We ran TM on Sr2ZrAlO6 (space group Fm-3m) and found that its volume per atom is 12.5 Å³ per atom.
When AuV<sub>7</sub> (space group I4/mmm, tetragonal) is calculated with r²SCAN, the volume per atom is 13.6 Å³ per atom.
When GdI<sub>5</sub>RuY<sub>3</sub> (space group P1, triclinic) is calculated with r²SCAN, the volume per atom is 35.1 Å³ per atom.
We ran r²SCAN on Pd<sub>6</sub>ScZn<sub>3</sub> (space group P2<sub>1</sub>/m, monoclinic) and found that its volume per atom is 14.8 Å³ per atom.
When BaGa<sub>4</sub>O<sub>8</sub>Pb (space group Imm2, orthorhombic) is calculated with r²SCAN, the volume per atom is 14.8 Å³ per atom.
When GeSSe (space group P-4m2, tetragonal) ((2+2) SL) is calculated with rev-vdW-DF2, the volume per atom is 23.9 Å³ per atom.
When O<sub>4</sub>TiV<sub>2</sub> (space group Imma, orthorhombic) is calculated with r2SCAN+U, the volume per atom is 11.2 Å³ per atom.
We ran r2SCAN+rVV10 on K<sub>3</sub>La<sub>3</sub>Te<sub>8</sub>U (space group R-3m, rhombohedral) and found that its volume per atom is 40.3 Å³ per atom.
We ran r2SCAN+rVV10 on Fr2ZrBr6 (space group Fm-3m) and found that its volume per atom is 36.0 Å³ per atom.
When Y5Si2 (space group C2/m) is calculated with r²SCAN, the volume per atom is 27.2 Å³ per atom.
We ran r²SCAN on Al<sub>7</sub>GaSr<sub>2</sub> (space group P-4m2, tetragonal) and found that its volume per atom is 22.1 Å³ per atom.
We ran r²SCAN on HfO<sub>12</sub>Tl<sub>2</sub>U<sub>3</sub> (space group R-3m, rhombohedral) and found that its volume per atom is 18.8 Å³ per atom.
When PdNi6 (space group C2/m) is calculated with r²SCAN, the volume per atom is 11.3 Å³ per atom.
We ran MS2 on gamma-Bi<sub>2</sub>O<sub>6</sub>W and found that its volume per atom is 13.7 Å³ per atom. In the lab, Bi2O6W (Pca21) shows a volume of 13.55 Å³/atom (diffraction).
We ran r²SCAN on KN<sub>3</sub> (space group P4/mmm, tetragonal) and found that its volume per atom is 17.1 Å³ per atom. In experiments on KN3 (I4/mcm), the volume is 16.62 Å³/atom (diffraction).
When OSU (space group P4/nmm, tetragonal) is calculated with r²SCAN, the volume per atom is 16.6 Å³ per atom. Measurements on it find a volume of 16.43 Å³/atom (100 K, diffraction).
We ran optB86b-vdW on B<sub>4</sub>BiP<sub>2</sub>Sb (space group P-4m2, tetragonal) and found that its volume per atom is 15.2 Å³ per atom.
When BiSbSc<sub>2</sub> (space group P6<sub>3</sub>/mmc, hexagonal) is calculated with HSE06, the volume per atom is 26.3 Å³ per atom.
We ran r²SCAN on Ca<sub>2</sub>MgO<sub>6</sub>W (space group C2/m, monoclinic) and found that its volume per atom is 11.6 Å³ per atom. Experiment gives Ca2MgO6W (P21/c) a volume of 11.60 Å³/atom (293 K, diffraction).
When Mo<sub>3</sub>NbV<sub>2</sub> (space group C2/m, monoclinic) is calculated with HSE06, the volume per atom is 14.9 Å³ per atom.
When Te<sub>4</sub>Ti<sub>3</sub> (space group R-3m, rhombohedral) is calculated with r2SCAN+rVV10, the volume per atom is 26.3 Å³ per atom.
When Hf4WZn3 (space group P4/mmm) is calculated with r²SCAN, the volume per atom is 18.0 Å³ per atom.
When Ba<sub>2</sub>O<sub>2</sub>S<sub>2</sub>Sn (space group P2<sub>1</sub>/m, monoclinic) is calculated with PBEsol, the volume per atom is 22.7 Å³ per atom.
We ran r²SCAN on GaSi<sub>2</sub>Y<sub>2</sub> (space group Immm, orthorhombic) and found that its volume per atom is 20.5 Å³ per atom.